DFT results

When InRhNiHf (F-43m) is calculated with r2SCAN, the enthalpy of formation is -0.60 eV atom⁻¹. When K2Cu2S3O12 (P2_12_12_1) is calculated with r2SCAN, the enthalpy of formation is -1.55 eV atom⁻¹. When ZrSb (P6_3/mmc) is calculated with r2SCAN+rVV10, the enthalpy of formation is -0.81 eV atom⁻¹. When Mn4Bi3YO14 (R32) is calculated with r2SCAN+U, the enthalpy of formation is -1.94 eV atom⁻¹. We ran r2SCAN+D3(BJ) on HfLi3NaS4 (P-43m) and found that its enthalpy of formation is -1.58 eV atom⁻¹. When Zr2HfAl4C6 (R-3m) is calculated with HSE06 (remark: doubtful: it includes the strain energy of another functional's geometry), the enthalpy of formation is -0.58 eV atom⁻¹. We ran r2SCAN+rVV10 on Cs2LiTaSe4 (Fddd) and found that its enthalpy of formation is -1.35 eV atom⁻¹. We ran r2SCAN+rVV10 on Ga2Te (P-3m1) and found that its enthalpy of formation is -0.15 eV atom⁻¹. When SnGaBa2 (P2_1/m) is calculated with r2SCAN, the enthalpy of formation is -0.68 eV atom⁻¹. We ran vdW-DF-cx on Ni2MgCa2 (Immm) and found that its enthalpy of formation is -0.15 eV atom⁻¹. When rutile titanium dioxide (P4_2/mnm) is calculated with r2SCAN, the enthalpy of formation is -3.31 eV atom⁻¹. As measured, it has a formation enthalpy of -943.9 kJ/mol (298 K, CODATA review of thermochemical data). We ran HSE06 on Fe2O3 (Pnnm) and found that its enthalpy of formation is -1.68 eV atom⁻¹. As measured, Fe2O3 (R-3c) has a formation enthalpy of -823 kJ/mol, or -1.71 eV/atom (298 K). When Hf3Ru4Zn (P4/mmm) is calculated with r2SCAN, the enthalpy of formation is -0.66 eV atom⁻¹. We ran rev-vdW-DF2 on Ge2AlTaO6 (R-3) (R-3 order with 100% unlike pairs) and found that its enthalpy of formation is -2.36 eV atom⁻¹. When Y2SeSF2 (P2/m) ((1,1) superlattice) is calculated with r2SCAN, the enthalpy of formation is -3.23 eV atom⁻¹. When ordered AlAs0.4Sb0.6 (R3m) is calculated with SG4, the enthalpy of formation is -0.13 eV atom⁻¹.